Simulation summary

According to DFT-PBEsol, gallium phosphide (GaP) (-1% (111) biaxial strain) has a min. optical phonon freq. at Γ (imag. as negative) of 361.1 1/cm, a one-third of the trace of the high-frequency dielectric tensor of 10.54 and a long-wavelength refractive index n<sub>∞</sub> averaged over polarisation directions of 3.246. When unstrained GaP (F-43m) is measured, the electronic permittivity is 9.1 (300 K) and the refractive index is 3.32.
According to PBE+D3(BJ), CaAl2Ge2 in P-3m1 has a cell volume per atom of 21.0 Å3/atom. When CaAl2Ge2 (P-3m1) is measured, the volume is 21.68 Å³/atom (293 K, diffraction).
According to DFT-r2SCAN, K2LiTlCl6 in Fm-3m has a magnetic moment per atom of 0.00 μ_B/atom.
At the PET-MAD-S 1.6 (machine-learned potential) level, tetragonal hafnium dihydride (+0.8% (001) biaxial strain) (remark: doubtful: it relaxed to a cell whose proportions differ from the given one's by over 8%) shows an E<sub>strained</sub> − E<sub>unstrained</sub> of 0.440 meV/atom and an avg. in-plane stress (+ = tension) of 1.109 GPa.
According to DFT-r2SCAN, Pb<sub>6</sub>PrNa in P6<sub>3</sub>/mmc (remark: 4f moments left out) has a magnetic moment per atom of 0.00 μ_B/atom.
According to r²SCAN+U+rVV10, dittmarite-type KNiPO<sub>4</sub>·H<sub>2</sub>O has a calculated minimum direct energy gap of 4.19 eV.
According to MACE-MPA-0 (machine-learned potential), Au<sub>2</sub>Hf in I4/mmm (8 GPa) has a cell volume per atom of 17.8 Å3/atom.
According to DFT-r2SCAN, FeGaAs2 in I-42d has an enthalpy of formation of -0.11 eV per atom.
According to DFT-r2SCAN, TaTi<sub>2</sub>GeB<sub>4</sub> in P3m1 has a B<sub>0</sub> of 225 GPa.
At the DFT-PBE level, Co<sub>4</sub>UB<sub>4</sub> in P4<sub>2</sub>/nmc shows a cell volume per atom of 9.7 Å3/atom. Measurements on Co4UB4 (P42/nmc) find a volume of 10.16 Å³/atom (diffraction).
According to BLYP, B2 cobalt aluminide (under uniaxial strain of +2.25% in the [110] direction, other dimensions fixed) has a min. optical phonon freq. at Γ (imag. as negative) of 262.1 1/cm.
At the DFT-r2SCAN level, wolframite InTaO4 in P2/c shows an electronic dielectric permittivity ε<sub>el</sub> (r2SCAN meta-GGA) of 4.48.
At the DFT-r2SCAN level, Ir<sub>2</sub>CsP<sub>2</sub> in I4/mmm shows a room-temperature resistivity of 21.5 uOhm cm.
At the r²SCAN+U level, MnBa<sub>4</sub>O<sub>5</sub> in P-1 shows a ρ of 5.90 g/cm^3.
At the DFT-PBE level, GdCs<sub>3</sub>Cl<sub>6</sub> in P-31c shows a ρ of 2.82 g/cm^3, an E<sub>hull</sub> (compound itself excluded from the hull) of 9 meV/atom and a cohesive energy per atom of 3.65 eV per atom. As measured, GdCs3Cl6 (phase not stated) has a density of 3.56 g/cm³.
According to DFT-PBEsol, VTa<sub>3</sub> in Fm-3m has a ρ of 14.86 g/cm^3, an average distance from each atom to its closest neighbor of 2.783 Å, an a of 6.426 Å, an average nearest-neighbor distance around V (CN = 8) of 2.783 Å and an average nearest-neighbor distance around Ta (CN = 8) of 2.783 Å.
According to r²SCAN+rVV10, TlCuHfS3 in Cmcm has a ρ of 7.18 g/cm^3, an E<sub>hull</sub> (compound itself excluded from the hull) of -74 meV/atom and a cohesive energy per atom of 4.90 eV per atom.
At the DFT-PBE level, spinel manganese ferrite shows a magnetic moment per atom of 0.71 μ_B/atom. When it is measured, the saturation moment per atom is 0.714 μB (spinel, 0 K).
At the optB86b-vdW level, a freestanding sheet of HfSTe (bilayer, 180° twist, S on top of Te) shows an average DOS within approximately ±0.2 eV of the Fermi level of 0.217 states/eV per atom.
According to DFT-PBEsol, RuNbWTa in F-43m has a ρ of 14.65 g/cm^3, an average distance from each atom to its closest neighbor of 2.740 Å, an a of 6.328 Å and an average Nb-site bond length (8 nearest neighbors) of 2.740 Å.
According to PBEsol+DMFT at 600 K, paramagnetic, CuPdO2 in Pmmm (double counting: following, kelvin: 600) has a DMFT gap in the paramagnetic phase of 0.3 eV, a maximum single-axis long-lived local moment of the paramagnetic phase from DMFT of 0.8 μ_B and a highest DMFT-calculated instantaneous local moment along the quantization axis of 0.95 μ_B.
According to DFT-r2SCAN, KNi5BeAs2 in P4/mmm has an enthalpy of formation of -0.31 eV per atom.
At the vdW-DF-C09 level, indium monotelluride-II (-3% (111) biaxial strain) (remark: doubtful) shows an E<sub>strained</sub> − E<sub>unstrained</sub> of 10.85 meV/atom.
According to PBE+D3(BJ), a sheet of As2Se3 in P21/c (2 layers) has a cleavage energy of 0.46 J/m2.
At the GFN1-xTB (tight binding) level, boron nitride (BN) in P-6m2 (-1% (0001) biaxial strain) shows a cell volume per atom of 9.1 Å3/atom. When unstrained BN (F-43m) is measured, the volume is 5.91 Å³/atom (diffraction).
At the WC level, NiRuTiSi<sub>2</sub> in I-4m2 shows an average DOS within approximately ±0.2 eV of the Fermi level of 0.578 states/eV per atom.
At the PET-OMAD-S (machine-learned potential) level, Cu<sub>2</sub>LiSi in Fm-3m shows a B<sub>0</sub> of 108 GPa.
According to DFT-PBE, Al<sub>3</sub>P<sub>2</sub>As in P3m1 has an enthalpy of formation of -0.60 eV per atom.
At the DFT (LDA) level, TiAl2 in Cmcm shows a cell volume per atom of 15.4 Å3/atom. Measurements on TiAl2 (Cmmm) find a volume of 16.09 Å³/atom (diffraction).
At the DFT-HSE06 level, KLiUF₈ in I4̄ shows a calculated band gap of 4.68 eV.
At the DFT-r2SCAN level, calcium metaphosphate (CaP<sub>2</sub>O<sub>6</sub>) in C2/m shows an enthalpy of formation of -2.62 eV per atom. As measured, CaP2O6 (amorphous) has a formation enthalpy of -587 kcal/mol (298 K).
According to DFT-r2SCAN, AlCuNa<sub>2</sub>P<sub>2</sub> in Ibam has a high-frequency dielectric constant of 7.72, a frequency of the lowest Γ-point optical mode of 80 1/cm and a max. Gamma-point phonon frequency (incl. LO/TO splitting) of 439 1/cm.